First-principles data

Compound  Space group  Case  Theory  Volume [Å³/atom]  measured
Ba2PdPtCu6  #166  -  r2SCAN meta-GGA  20  -
cubic perovskite RbUO3  -  -  r2SCAN+U  16  volume 16.15 Å³/atom (diffraction)
Ti2NbZn2  P-1  -  r2SCAN meta-GGA  16  -
BaAuP  #187  uniaxial strain ε = +0.5% along [0001]  SevenNet-0 (machine-learned potential)  27  -